In the gas phase, thallium has an atomic electron affinity of 31 kJ/mol as a free atom. What is the atomic electron affinity of lead? It is 34 kJ/mol.